DFT results

monoclinic PdSc<sub>2</sub>Ge<sub>3</sub> (space group Cm, monoclinic) by r²SCAN => elastic constant (C44) 43.1 GPa, elastic constant (C55) 40.1 GPa, elastic constant (C66) 19.2 GPa, elastic constant (C15) -10.6 GPa, elastic constant (C25) 3.6 GPa, elastic constant (C35) -15.3 GPa
Rh3TlSnS2 (space group R-3m) by HSE => calculated band gap 0.38 eV
hexagonal SnGa<sub>4</sub>In (space group P6/mmm, hexagonal) by r²SCAN => interband ε2 (0.5 eV) 55, interband ε2 (0.75 eV) 73, interband ε2 (1 eV) 50, interband ε2 (1.25 eV) 50, interband ε2 (1.5 eV) 45, interband ε2 (2 eV) 35
orthorhombic Te<sub>2</sub>SO<sub>7</sub> (space group Pmn2<sub>1</sub>, orthorhombic) by r2SCAN+rVV10 => electron mass (along c) 0.40 m_e, electron mass (along b) 1.6 m_e, electron mass (along a) 1.9 m_e
monoclinic MoW<sub>2</sub>Al<sub>3</sub> (space group P2/m, monoclinic) by GGA-PBEsol => bulk modulus 180 GPa
monoclinic ZnLi<sub>2</sub>GeSe<sub>4</sub> (space group Pc, monoclinic) by r²SCAN => energy above hull 0.0 meV/atom, cohesive energy 3.24 eV/atom, density 4.14 g/cm³ [observed: density = 4.193 g/cm³ (monoclinic, calculated from X-ray cell)]
tetragonal Ag<sub>3</sub>F<sub>4</sub> (space group I-42d, tetragonal) by r²SCAN => Curie temperature 21 K, mean field temperature 26 K, Curie Weiss temperature 26 K, magnon bandwidth 21 meV, spin wave stiffness 68 meV Å², exchange stiffness 0.29 pJ/m
a-Ga<sub>2</sub>O<sub>3</sub>–In<sub>2</sub>O<sub>3</sub> (89 mol% Ga<sub>2</sub>O<sub>3</sub>, 11 mol% In<sub>2</sub>O<sub>3</sub>) by r2SCAN with HSE06's shift (remark: a learned potential made the glass) => refractive index at 633 nm 1.929
monoclinic KSbPo<sub>2</sub> (space group C2/c, monoclinic), 121Sb Mössbauer spectrum by r2SCAN+rVV10 => isomer shift against InSb (Sb) -4.42 mm/s, quadrupole coupling (Sb) 5.43 mm/s, field gradient Vzz (Sb) -12.4 ×10²¹ V/m², field gradient's asymmetry (Sb) 0.93
Rb2Pa2UTe6 (space group C2/m) by r2SCAN+rVV10 => magnetisation 0.16 T, spin polarisation at Fermi level 100 %
monoclinic Pt<sub>3</sub>Mg<sub>2</sub>O<sub>8</sub> (space group C2/m, monoclinic), n-type conduction by r2SCAN + spin-orbit coupling => highest power factor over relaxation time (300 K) 26 ×10¹⁰ W/(m K² s), highest power factor over relaxation time (600 K) 41 ×10¹⁰ W/(m K² s), highest power factor over relaxation time (900 K) 43 ×10¹⁰ W/(m K² s)
orthorhombic VScO<sub>4</sub> (space group Cmcm, orthorhombic) by r2SCAN+D3(BJ) => volume 12.8 Å³ per atom [observed: VScO4 (I41/amd): volume = 11.72 Å³/atom (diffraction)]
monoclinic C<sub>7</sub>H<sub>5</sub>FO<sub>2</sub> (space group P2<sub>1</sub>/c, monoclinic) by r2SCAN+rVV10 => energy above hull 234 meV/atom, cohesive energy 5.25 eV/atom, density 1.65 g/cm³
orthorhombic Cu<sub>2</sub>AgPS<sub>4</sub> (space group Pmn2<sub>1</sub>, orthorhombic), V<sub>Ag</sub> defect, in the growth regime where the defect forms most readily by r2SCAN with HSE06 band edges => formation energy with Fermi level in mid gap -0.60 eV
Rh(111)/1L-α-In<sub>2</sub>Se<sub>3</sub> (tetrahedral In down) junction by r2SCAN+rVV10 => unrelaxed work of separation 1.215 J/m², spacing 2.235 Å, work function of the contact 5.229 eV, change of vacuum level on adding the sheet 0.639 eV
rhombohedral FeH<sub>6</sub>P<sub>3</sub>O<sub>12</sub> (space group R-3c, rhombohedral) by HSE => sizes of the largest moments within atomic spheres (Fe) 4.14 μB
cubic ZnS(110) with a BaSb<sub>2</sub>O<sub>6</sub>(10-11) overlayer by r2SCAN+rVV10 with HSE06 band edges => valence offset (film less substrate) -2.50 eV, conduction offset (film less substrate) -1.03 eV
AlAsSiSe (space group P3m1), +1% uniaxial strain along [11-20] by PET-MAD-S 1.6+D3(BJ) (machine-learned potential) => lowest optical phonon at the zone centre (negative if imaginary) 71.02 cm⁻¹
Ni2Cu8Au (space group C2/m) by r²SCAN => states at Fermi level with spin-orbit coupling 0.43 per eV per atom
rhombohedral InLa<sub>2</sub>Te (space group R-3m, rhombohedral) by GGA-PBEsol => energy of formation -0.95 eV per atom
trigonal SiC (space group P3m1, trigonal) by r²SCAN => band edge's slope at 300 K (conduction edge at a fixed lattice) -0.09 meV/K, band edge's zero point shift (conduction edge at a fixed lattice) -82 meV, band edge's shift at 300 K (conduction edge at a fixed lattice) -93 meV
hexagonal Sn<sub>5</sub>Ba (space group P6/mmm, hexagonal) by r²SCAN => cohesive energy 3.29 eV per atom
triclinic SnIn<sub>7</sub>Au<sub>2</sub> (space group P1, triclinic) by HISS => volume 24.7 Å³ per atom
trigonal IrCoLaO<sub>6</sub> (space group P312, trigonal), temperature: 600 K by r2SCAN+U => median free path (heat carriers) 7.9 nm, median speed (heat carriers) 2.6 km/s, median lifetime (heat carriers) 3.4 ps
monoclinic C<sub>14</sub>H<sub>15</sub>ClN<sub>2</sub> (space group P2<sub>1</sub>, monoclinic) by r2SCAN+rVV10 => electrons per atom (filled shells, C 2p) 2.8, band centre from the valence band top (filled shells, C 2p) -5.25 eV, electrons per atom (filled shells, H 1s) 0.7, band centre from the valence band top (filled shells, H 1s) -5.67 eV, electrons per atom (filled shells, N 2p) 3.6, band centre from the valence band top (filled shells, N 2p) -4.75 eV
AlN, La<sub>Al</sub> defect by r2SCAN with HSE06 band edges (remark: further charges may be stable) => zero phonon line (electron capture at charge +1) 4.70 eV, relaxation energy (electron capture at charge +1) 0.68 eV, mean phonon energy (electron capture at charge +1) 69 meV, lower bound on the Huang Rhys factor (electron capture at charge +1) 9.9, classical barrier to nonradiative capture (electron capture at charge +1) 5.97 eV, emission peak if radiative (electron capture at charge +1) 4.02 eV
InGaP<sub>2</sub>(112) [zincblende (110)] with a CuInSe<sub>2</sub>(110) overlayer, coincidence cell 2 by r2SCAN+rVV10 with dielectric-dependent hybrid r2SCAN band edges (remark: not checked against measurements) => valence offset (film less substrate) 0.18 eV, conduction offset (film less substrate) -0.94 eV
Li4AgCu3F12 (space group Im-3) by r2SCAN+U => net moment 0.10 μB per atom
hexagonal ordered Sn<sub>0.5</sub>Ge<sub>0.5</sub> (space group P-6m2, hexagonal), uniaxial strain ε = -3% along [0001] by GGA-PBEsol => volume 27.9 Å³ per atom
cinnabar-type HgO by r2SCAN + spin-orbit coupling => undoped Seebeck coefficient (a, 900 K) -309 μV/K, undoped Seebeck coefficient (c, 900 K) -510 μV/K
orthorhombic Sn<sub>4</sub>GaTe<sub>5</sub> (space group Immm, orthorhombic) by r2SCAN+rVV10 => absorption of a small sphere in water (400 to 700 nm) 8.7 μm²/μm³, absorption of a small sphere in water (700 to 1350 nm) 1.3 μm²/μm³
cubic Mg<sub>23</sub>Gd<sub>6</sub>C (space group Fm-3m, cubic) by r²SCAN => bulk modulus 42 GPa